Simulation summary

Y2PdAu3Ga4 (#115), lattice fixed to that of Y2PdCu3Ga4 | HSE | density of states within about 0.2 eV of the Fermi energy 0.376 states/eV per atom
silicon(IV) sulfide (#137) | HSE | formation energy per atom -0.72 eV atom⁻¹; vs experiment: SiS2 (Ibam): formation enthalpy -250.6 kJ/mol (298 K)
InCrF3 (#12) | r2SCAN + spin-orbit coupling | μ_orb of Cr (spins ∥ [0.35 0 1]) -0.037 Bohr magnetons
MgZn3Se4 (#121), nickel-on-magnesium substitution, under the most favorable growth conditions for the defect | r2SCAN with HSE06 band edges | E_form at the VBM (q = +2) 0.70 eV | E_form at the VBM (q = +1) 0.02 eV | E_form at the VBM (q = 0) 0.45 eV | E_form at the VBM (q = -1) 2.52 eV | E_form at the VBM (q = -2) 5.95 eV
Hf2CP (#194) | r²SCAN | F_vib(50 K) 51 meV/atom | F_vib(100 K) 49 meV/atom | F_vib(200 K) 37 meV/atom | F_vib(298 K) 15 meV/atom | F_vib(600 K) -89 meV/atom | F_vib(1000 K) -284 meV/atom
Mg2InSbN4 (Pmn21), Mg vacancy, in equilibrium with the phases into which the crystal would decompose | r2SCAN with HSE06 band edges (remark: further charges may be stable) | defect formation energy with E_F halfway between the VBM and CBM 5.02 eV
RuNiPt2 (Fm-3m), on the lattice of RuNiAl2 | LDA (VWN) | net spin moment 0.32 μB/atom
LiBeP (#129), native lithium interstitial | r2SCAN with HSE06 band edges | E(+/0) - E_VBM 1.75 eV | E_CBM - E(+/0) 0.02 eV
Zr3AuN (Pm-3m) | GGA-PBEsol | bulk modulus 173 GPa
AlGeP (#156) | HSE06 + spin-orbit coupling | n_i at 600 K 4.9e+14 cm⁻³ | n_i at 900 K 4.8e+16 cm⁻³
(10-10)-oriented Y3AsS2 surface (#164), 10.2 Å thick film | r²SCAN | density of states within about 0.2 eV of the Fermi energy 0.448 states/eV per atom
AgRe2O2F6 (#12) | r²SCAN | d_NN(Re–O) 1.86 Å | d_NN(Re–F) 1.91 Å | d_NN(Ag–F) 2.33 Å
Fe7Ga (I4/mmm) | r²SCAN | mean atomic volume 11.9 Å^3/atom
Gd3NbO7 (#62), temperature: 300 K | r²SCAN | phonon thermal conductivity 2.2 W m-1 K-1 | monoisotopic lattice thermal conductivity 2.2 W m-1 K-1 | polycrystalline lattice thermal conductivity (100 nm grain size) 1.8 W m-1 K-1 | thermal diffusivity due to phonons 0.90 mm²/s | C_V per unit volume 2.44 MJ/(m³ K) | mode-heat-capacity-weighted average anharmonic linewidth as a percentage of frequency 4.0
Sc6FeZn5 (Immm) | r²SCAN | density of states within about 0.4 eV of the Fermi energy 0.617 states/eV per atom
CsCl-type GdRh | HSE06+D3 | mean atomic volume 19.4 Å^3/atom; vs experiment: volume 20.27 Å³/atom (diffraction)